DFT results

BiSbO2I2 (space group Cm) by r²SCAN with spin-orbit coupling -> single-axis share of the spin texture at the conduction band minimum in r²SCAN 53 %, r2SCAN spin splitting at the conduction band minimum 34 meV, VBM spin splitting (r2SCAN) 139 meV, linear spin-splitting coefficient at the conduction band minimum (r2SCAN) 0.73 eV Å, r2SCAN VBM valley splitting 139 meV
TlFeO3 (space group Pnma) by r²SCAN+U -> cell volume per atom 11.4 Å^3/atom; vs experiment: volume = 11.28 Å³/atom (diffraction)